{"compound": "Li2BaMg10", "space_group": "Fmmm", "method": "r²SCAN", "volume [Å³ per atom]": 25.0}
{"compound": "SrTaRuAs2", "space_group": "I-4m2", "method": "r²SCAN", "wavelength (dip in reflectance) [nm]": 620, "reflectance (dip in reflectance) [%]": 36}
{"compound": "BaGaAlSe4", "space_group": "P4/nbm", "system": "at 600 K", "method": "r2SCAN+rVV10", "median speed (heat carriers along the worst direction) [km/s]": 1.2, "median lifetime (heat carriers along the worst direction) [ps]": 7.8}
{"compound": "ZrCoSi3", "space_group": "Cmmm", "method": "r²SCAN", "plasma frequency [eV]": 3.57, "rms Fermi velocity [×10⁵ m/s]": 4.92, "resistivity times mean free path [×10⁻¹⁶ Ω m²]": 20.3, "lowest plasma frequency [eV]": 2.23, "highest plasma frequency [eV]": 4.22, "resistivity times mean free path along best axis [×10⁻¹⁶ Ω m²]": 14.5}
{"compound": "double perovskite Ca2LaRuO6", "observed": "Néel temperature 11.5 K (double perovskite)", "method": "r²SCAN", "Neel temperature [K]": 25, "mean field temperature [K]": 44, "Curie Weiss temperature [K]": -103, "magnon bandwidth [meV]": 13, "fastest magnon speed [km/s]": 8.9, "slowest magnon speed [km/s]": 2.0}
{"compound": "Pm-3m ZrRu(100) on a Pnma BiCuS2(001) substrate", "method": "r2SCAN+rVV10", "shortest distance across [Å]": 2.53, "interface dipole [eV]": -0.563}
{"compound": "K3PrHo2Te6", "space_group": "C2/m", "method": "HSE", "remark": "4f levels left out", "theoretical band gap [eV]": 1.90}
{"compound": "amorphous Si39Al28Y25B8 oxynitride with 49% N", "method": "r²SCAN", "remark": "a learned potential made the glass", "static dielectric constant": 11.313}
{"compound": "BaZn3V2O8(OH)2", "space_group": "R-3m", "system": "missing oxygen atom, site 18h at 0.16 0.84 0.56", "method": "r2SCAN with HSE06 band edges", "remark": "further charges may be stable; By its imaginary polar vibration the perfect crystal would distort at 0 K, and these numbers are for the undistorted form", "transition level above valence band (+2/+1) [eV]": 3.07, "transition level below conduction band (+2/+1) [eV]": 1.59}
{"compound": "Pd3Ge", "space_group": "Pm-3m", "method": "HSE", "volume [Å³ per atom]": 14.7}
{"compound": "Ac2N2Se", "space_group": "C2/c", "method": "r²SCAN", "electron mass (at 3° from c) [m_e]": 0.32, "electron mass (along b) [m_e]": 0.48, "electron mass (at 3° from the normal to the bc plane) [m_e]": 0.54}
{"compound": "LaPt6Ge3Si", "space_group": "P-6m2", "method": "r²SCAN", "shear modulus [GPa]": 38.9, "Young's modulus [GPa]": 109, "Poisson ratio": 0.40, "density [g/cm³]": 14.1, "hydrostatic bulk modulus [GPa]": 185, "universal anisotropy index": 0.58}
{"compound": "Fm-3m Ag(110) on an I4/mmm La2O2Te(103) substrate", "method": "r2SCAN+rVV10", "shortest distance across [Å]": 2.37, "interface dipole [eV]": 1.31}
{"compound": "CeIr2Ge2(112) slab", "space_group": "P4/nmm", "system": "IrGe termination above Ce2Ir2Ge2", "method": "r²SCAN", "moment within spheres of topmost atoms (Ce) [μB]": 0.95}
{"compound": "La3Mg2In", "space_group": "P4/mmm", "method": "r²SCAN", "mean Bader charge (La) [e]": 0.87, "mean Bader charge (Mg) [e]": -0.60, "mean Bader charge (In) [e]": -1.40}
{"compound": "Al4CO4", "space_group": "Cmc2_1", "observed": "a = 5.76, b = 8.537, c = 9.121 Å (diffraction, on the paper's own axes)", "method": "HSE", "lattice constant a [Å]": 5.733, "lattice constant b [Å]": 8.552, "lattice constant c [Å]": 9.097}